First-principles data

CuMnNbS4 (space group #74) was studied in r²SCAN, where its Mn quadrupolar coupling magnitude equals 16.2 MHz, its highest NQR transition frequency for Mn equals 4.69 MHz, its EFG Vzz (Nb) equals -3.57 ×10²¹ V/m², its Nb quadrupolar asymmetry parameter ηQ equals 0.90, its Nb quadrupolar coupling magnitude equals 27.6 MHz and its highest NQR transition frequency for Nb equals 4.29 MHz.
Li8ThSe6 (space group R-3) was studied in r2SCAN shifted to the HSE06 gap, where its static index of refraction (electronic only) equals 2.23, its ε∞ equals 4.96, its refractive index at 589 nm equals 2.34, its long-wavelength birefringence equals 0.023, its birefringence at 589 nm equals 0.030 and its νd equals 15.
TiS3(001)/Ag4SiO4(111) was studied in r2SCAN+rVV10 with HSE06 band edges, where its VBO (TiS3 relative to Ag4SiO4) equals -0.12 eV and its CBO (TiS3 relative to Ag4SiO4) equals -0.83 eV.
SrPdNiGa5 (space group #44) (+4.5% shear strain between [100] and [001]) was studied in PBEsol, where its density of states N(E) averaged over approximately EF ± 0.2 eV equals 0.301 states/eV per atom, its strain energy Es equals 4.364 meV atom⁻¹ and its shearing stress equals 1.785 GPa.
Within HSE06, C9H6O3W (space group #11) is found to have a computed smallest direct gap of 3.63 eV, a computed E_gap with SO coupling of 3.49 eV and a computed lowest direct energy gap with spin–orbit effects of 3.51 eV.
Sr2CuZnO4 (space group #123) (+2% biaxial strain in the (001) plane) was studied in CHGNet 0.3.0 (machine-learned potential), where its V/N equals 16.5 Å^3/atom.
Within r²SCAN, K2MgHF3 (space group Immm) is found to have a Mg quadrupolar coupling magnitude of 1.67 MHz, a highest NQR transition frequency for Mg of 0.478 MHz, an EFG Vzz (H) of 0.62 ×10²¹ V/m², a H quadrupolar asymmetry parameter ηQ of 0.02, a H quadrupolar coupling magnitude of 0.043 MHz and a highest NQR transition frequency for H of 0.032 MHz.
Ba2Pt4Ga3Al (space group #115) was studied in r²SCAN, where its computed E_gap with SO coupling equals 0.00 eV.
CoNi2Pt (space group #25) was studied in r²SCAN, where its orbital-resolved DOS at EF for Co 3d (eV⁻¹ per Co atom) equals 1.04, its orbital-resolved DOS at EF for Ni 3d (eV⁻¹ per Ni atom) equals 1.16 and its orbital-resolved DOS at EF for Pt 5d (eV⁻¹ per Pt atom) equals 0.41.
Within r2SCAN with HSE06 band edges, Ta on Zn's site in ZnTa2O6 (space group P42/mnm) is found to have a (2+/3+) triple donor level above the valence band of 3.65 eV and a (2+/3+) triple donor level below the conduction band of 0.82 eV.
Within r²SCAN, LaMgAu2Al2 (space group #164) is found to have an elastic constant C11 of 173 GPa, an elastic constant C12 of 81.3 GPa, an elastic constant C13 of 47.9 GPa, an elastic constant C33 of 124 GPa, an elastic constant C44 of 35.6 GPa and an elastic constant C14 of -1.3 GPa.
Within r²SCAN, HfZr6Bi2 (space group #189) is found to have a real dielectric function ε1(633 nm) of -2.3 and an absorptive part ε2 of the complex permittivity for 633 nm light of 23.
Within r2SCAN+rVV10 with HSE06 band edges, 1L-WSeS/1L-In2Se3-tet is found to have a CBO (WSeS relative to In2Se3-tet) of -0.0168 eV.
Within r2SCAN+rVV10, KAsS2 (space group C2/c) is found to have a V/N of 27.5 Å^3/atom.
KAg2IBr8 (space group #2) was studied in r2SCAN+rVV10, where its number of 3p electrons per potassium atom in filled states equals 6.0, its DOS-weighted average of E − E_VBM over occupied K 3p states equals -12.45 eV, its number of 4d electrons per silver atom in filled states equals 9.7, its DOS-weighted average of E − E_VBM over occupied Ag 4d states equals -3.33 eV, its number of 5p electrons per iodine atom in filled states equals 4.2 and its number of 4p electrons per bromine atom in filled states equals 5.4.
YZn4Si2 (space group #65) was studied in r²SCAN, where its plasma energy ħω_p equals 4.94 eV, its RMS Fermi velocity equals 7.92 ×10⁵ m/s, its ρ0λ product equals 17.2 ×10⁻¹⁶ Ω m², its smallest principal plasma frequency equals 4.32 eV, its highest plasma frequency ωp in any direction equals 5.68 eV and its ρ × λ (best axis) equals 12.6 ×10⁻¹⁶ Ω m².
Within r²SCAN, Cu2CdSiSe3S (space group #8) is found to have a number of 3d electrons per copper atom in filled states of 9.8, a DOS-weighted average of E − E_VBM over occupied Cu 3d states of -1.71 eV, a number of 4d electrons per cadmium atom in filled states of 10, a DOS-weighted average of E − E_VBM over occupied Cd 4d states of -9.01 eV, a number of 3p electrons per silicon atom in filled states of 2.2 and a number of 4p electrons per selenium atom in filled states of 4.8.
Within r²SCAN, TlH2Cl3 (space group #15) is found to have an average electron effective mass of 0.80 m_e.
Within r2SCAN shifted to the HSE06 gap, Sr3P14 (space group P21/c) is found to have a static index of refraction (electronic only) of 2.82, an ε∞ of 7.93, a refractive index at 589 nm of 3.14, a long-wavelength birefringence of 0.098, a birefringence at 589 nm of 0.154 and a direct-transition absorption onset at α = 1 × 10⁴ cm⁻¹ of 2.61 eV.
Cs2KFeCl6 (space group #225) was studied in HSE06, where its computed smallest direct gap equals 3.34 eV.
A (001) slab of CoSi3P3 (space group #4) (P termination above SiP, from the bulk band edges) was studied in r²SCAN, where its VBM depth below vacuum equals 5.77 eV.
Within r²SCAN, RbCsAg3AuAs2 (space group #8) is found to have a min. optical phonon freq. at Γ (imag. as negative) of 31.29 cm-1.
NbPt2Se3Te3 (space group P3m1) was studied in r2SCAN+D3(BJ), where its volumetric mass density equals 8.479 g/cm3, its mean distance to the closest neighbouring atom equals 2.620 angstrom, its lattice parameter a equals 3.796 angstrom, its cell parameter along the c axis equals 17.30 angstrom and its mean Nb-site bond distance (CN = 6) equals 2.739 angstrom.
The point defect Vac_Ba^× in BaMg2Bi2 (space group #139) (45-atom cell, from the pure elements) was studied in r2SCAN+SOC (remark: doubtful), where its formation energy equals 2.95 eV.
Within r²SCAN, La4MgGe2 (space group #9) is found to have a ρλ product along the least favorable axis of 76.6 ×10⁻¹⁶ Ω m².
Within r2SCAN+D3(BJ), V2B3 (space group Cmcm) (-2% biaxial strain in the (001) plane) is found to have a V/N of 7.8 Å^3/atom. In experiments on unstrained V2B3 (Cmcm), the volume is 8.41 Å³/atom (diffraction).
ScZrSe2 (space group Imm2) was studied in r²SCAN, where its spectral reflectance R(λ) at 450 nm equals 32 %, its spectral reflectance R(λ) at 550 nm equals 39 %, its spectral reflectance R(λ) at 633 nm equals 42 % and its spectral reflectance R(λ) at 650 nm equals 42 %.
the Al0.3125In0.6875As/InP heterojunction, coherently strained to (001)-oriented InP was studied in HSE06 with spin–orbit coupling, where its CBO (InP relative to Al0.3125In0.6875As) equals 0.039 eV, its VBO (Al0.3125In0.6875As relative to InP) equals 0.342 eV, its computed band gap Eg of Al0.3125In0.6875As equals 1.003 eV and its computed band gap Eg of InP equals 1.384 eV.
Within r2SCAN+rVV10, CsLiTcBr6 (space group #149) is found to have an energy separation to the next valence band of the same spin of 0.05 eV.
Within r2SCAN with HSE06 band edges, the point defect N_S in BiGa2S4 (space group #126) is found to have a 300 K emission peak width (FWHM) for capture of a CBM electron by the 0 charge state of 0.46 eV.
Within SOGGA, In2Ga3P4Sb (space group #160) is found to have a min. optical phonon freq. at Γ (imag. as negative) of 36.71 cm-1.
Within r²SCAN, Sr2AuSb (space group Fm-3m) is found to have a VRH Poisson's ratio of 0.253, a polycrystalline longitudinal sound velocity of 3.314 km s⁻¹, a polycrystalline shear wave velocity of 1.905 km s⁻¹ and a Debye temperature ΘD from the average sound velocity of 201.2 K.